DFT results

Calculations on the Ta-Ni-Ga compound Ta₅NiGa₃ [P6₃/mcm, No. 193] with r²SCAN yield a volume per atom of 15.9 A^3/atom.

Calculations on Zr₅Sn₃P (zirconium tin phosphide) [P6₃/mcm, No. 193] with r²SCAN yield a volume-normalized absorption cross section of a small nanosphere in water (400–700 nm) of 14 μm²/μm³ and a volume-normalized absorption cross section of a small nanosphere in water (700–1350 nm) of 5.0 μm²/μm³.

With r2SCAN+rVV10, we obtain for Pd₄Se(100) [P4̄2₁c]/InSb(110) [F4̄3m] a shortest film–substrate distance of 2.57 angstrom and an interfacial dipole shift of 0.481 eV.

Calculations on Ca₃SiO [Pnma, No. 62] with HSE06 yield a volume per atom of 20.9 A^3/atom. Measurements on it find a volume of 20.98 Å³/atom (diffraction).

With r2SCAN+rVV10, we obtain for CaLa₂Y₃Te₆ (calcium lanthanum yttrium telluride) [C2/m, No. 12] a D(E_F) with spin-orbit interaction of 0.56 per eV per atom.

With r2SCAN+rVV10, we obtain for KP₇ (potassium phosphide) [Pbcm, No. 57] a mean net atomic charge of K from Bader analysis of 0.84 e and a mean net atomic charge of P from Bader analysis of -0.12 e.

With r2SCAN+rVV10 with HSE06 band edges, we obtain for InPO₄(011) [Cmcm] deposited on PbTe(100) [Fm3̄m] a valence band discontinuity ΔE_v (positive if higher in InPO₄) of -3.13 eV.

With r²SCAN, we obtain for BaPdF₅ (barium palladium fluoride) [C2/c, No. 15] an average electron effective mass of 0.93 m0.

With PET-OMAD-S (machine-learned potential), we obtain for ordered Cs₀.₅K₀.₅MgSb₀.₂₅As₀.₇₅ [I4mm, No. 107] (biaxial ε_∥ = +0.75%, (001) plane) a lowest zone-center optical phonon frequency (negative if imaginary) of 51.09 cm^-1.

Calculations on InB5N3P3 [Cm] with HSE06 yield a computed bandgap energy of 0.00 eV.

Calculations on the 193Ir Mössbauer spectrum of CoRh2IrO8 [P2/m] with r²SCAN yield an iridium isomer shift referenced to metallic iridium of 0.00 mm/s.

With DD-RSH-CAM, we obtain for Te vacancy in YAgTe2 [P-421m] a (2+/0) level relative to the valence band maximum of 0.73 eV and a (2+/0) level's depth below the conduction band minimum of 0.79 eV.

Calculations on MoAlB MAB phase [Cmcm, No. 63] with HSE06+SOC yield a thermopower S (undoped, a direction, 300 K) of -9 uV/K, a thermopower S (undoped, a direction, 600 K) of -12 uV/K, a thermopower S (undoped, a direction, 900 K) of -9 uV/K, an intrinsic Seebeck coefficient along the b axis at 300 K of -35 uV/K, an intrinsic Seebeck coefficient along the b axis at 600 K of -61 uV/K and an intrinsic Seebeck coefficient along the b axis at 900 K of -75 uV/K.

Calculations on CaCo2O4 [Pnma] with r²SCAN yield a total magnetic moment per atom of 0.00 Bohr magnetons per atom.

Calculations on GaOF [P4₁2₁2, No. 92] with r²SCAN yield a computed bandgap energy of 3.79 eV.

With r2SCAN with HSE06 band edges, we obtain for Li incorporated on the Zn sublattice (Li_Zn) in ordered ZnSn₀.₅Si₀.₅P₂ [I4̄, No. 82] (2c position, (x, y, z) = (0, 0.5, 0.25), growth chemical potentials minimizing the defect's E_form) an E_form (E_F at midgap) of 0.30 eV.

With r2SCAN+rVV10, we obtain for amorphous Si94Al6 oxynitride with 87% N (remark: a learned potential made the glass) a density ρ of 2.977 g cm⁻³, an elastic modulus of 227.059 GPa, an avg. CN of cations of 4.024, a mean nearest-neighbour bond distance of 1.738 angstrom and an E_form of -1.292 eV per atom.

Calculations on HgMnAl₄Se₈ (mercury manganese aluminum selenide) [P4̄, No. 81] with r2SCAN+rVV10 yield a distance to the convex hull of 1 meV atom⁻¹, an E_coh of 3.82 eV per atom, a density ρ of 4.70 g cm⁻³ and a formation energy per atom including spin-orbit coupling of -0.902 eV per atom.

Calculations on K5SrNa2Ag4As4 [P1] (middle pair) with HSE06 yield a computed maximum bandgap in the neighbourhood of the Fermi energy of 1.280 eV and a computed highest occupied to lowest unoccupied eigenvalue gap of 0.000 eV.

Calculations on an O interstitial (Oᵢ) in orthorhombic perovskite scandium aluminate (under the most favorable growth conditions for the defect) with r2SCAN with HSE06 band edges (remark: further charges may be stable) yield an E_form (E_F at midgap) of 4.34 eV.

With r²SCAN, we obtain for cubic YSn₃ a lowest zone-center optical phonon frequency (negative if imaginary) of 63.45 cm^-1.

With r²SCAN, we obtain for the Ca-Au compound Ca₅Au₂ [C2/c, No. 15] (spin-paired calculation) a volume per atom of 31.7 A^3/atom. Experimentally, Ca5Au2 (C2/c) has a volume of 31.50 Å³/atom (diffraction).

With PBEsol, at the ground state's structure, we obtain for lanthanum oxyiodide [I4/mmm, No. 139] an estimated E_C − E_5d(Ce³⁺) of 0.63 eV.

With r2SCAN+rVV10, we obtain for P6/mmm LaGa2(0001) on Pna21 MgSiN2(010) a shortest film–substrate distance of 2.32 angstrom and an interfacial dipole shift of -0.40 eV.